compound, space group, system, functional, result, observed
Th6AsP2S3, C2/m, -, r2SCAN meta-GGA, Th-6d N(EF) per eV per Th atom 0.60; Th-5f N(EF) per eV per Th atom 0.37; As-4s N(EF) per eV per As atom 0.001; As-4p N(EF) per eV per As atom 0.066; P-3p N(EF) per eV per P atom 0.061; S-3p N(EF) per eV per S atom 0.048, -
Tl2NdTbSe4, P2/m, -, r²SCAN+rVV10, me* along a 0.44 m_e; effective mass of electrons along the crystallographic b axis 0.68 m_e; electron effective mass perpendicular to the ab plane 5.6 m_e, -
Y4AuZn3, P4/mmm, -, r2SCAN meta-GGA, resistivity–mean free path product along the worst axis 19.6 ×10⁻¹⁶ Ω m², -
Ga2Ti7O6, C2/m, "(20-1) surface, ending in O over 2 Ti", r2SCAN meta-GGA, E_vac − EF 3.4 eV, -
SnSi5N8, F-43m, -, DFT-LDA, hole eff. mass (directional harmonic avg.) 0.845 m_e, -
Rb3Ca2H7, I4/mmm, -, r2SCAN meta-GGA, stiffness coefficient c11 47.3 GPa; stiffness coefficient c12 8.8 GPa; stiffness coefficient c13 9.2 GPa; stiffness coefficient c33 41.7 GPa; stiffness coefficient c44 12.7 GPa; stiffness coefficient c66 16.5 GPa, -
Cu2Au5Si, Cmcm, -, r2SCAN meta-GGA, mean atoms-in-molecules (AIM) charge on Cu 0.25 e; mean atoms-in-molecules (AIM) charge on Au -0.23 e; mean atoms-in-molecules (AIM) charge on Si 0.67 e, -
AgI, I4/mmm, -, HSE06+D3, volume per atom 29 Å³/atom, AgI (P6mm): volume 34.45 Å³/atom (diffraction)
TlMn(SO4)2, P-1, -, r²SCAN+U, E_hull 0.0 meV atom⁻¹; mass per unit volume 4.48 g cm⁻³; formation enthalpy with spin-orbit coupling -1.625 eV/atom, -
Cs2PuCl6, P-3m1, +0.8% biaxial strain in the (11-20) plane, DFT (PBEsol), computed band gap 0.3 eV, -
AgPdIrF6, P4_2nm, -, r²SCAN shifted to the HSE06 gap, "computed optical absorption onset relative to Eg 0.04 eV; E_onset (direct absorption, α = 10/μm) 1.66 eV; direct optical absorption coefficient α at λ = 589 nm 35 per μm; theoretical maximum power conversion efficiency of a 0.5 μm thick solar cell from direct absorption 29.3 %", -
La2Rh3Ir3B4, P2/m, -, r2SCAN meta-GGA, stiffness coefficient c46 1.5 GPa, -
Ca2Ge7O16, P-4b2, "Al on Ge's site, site 4g at 0.37 0.87 0, in the growth that favours it most", r²SCAN with HSE06 band edges, formation energy at the VBM for charge state -1 3.38 eV, -
PbTi2O6, C2/m, -, r2SCAN meta-GGA, elongation of the equilibrium crystal shape 1.15; flatness of the Wulff polyhedron 1.03; proportion of the equilibrium particle surface occupied by the dominant facet type 28 %; weighted surface energy of the Wulff shape 0.908 J/m^2; ΔEf (5 nm particle) -2.432 eV/atom; ECS sphericity 0.91, -
Pt7Ag5, Pmm2, "zinc substitutional on platinum (site 1 of 5), 1 in 21", HSE06 hybrid DFT, substitutional energy -1.1 eV, -
YNiSb, F-43m, "(111) surface, ending in Y over Ni, from the bulk band edges", r2SCAN meta-GGA, conduction band minimum below the vacuum level 2.7 eV, -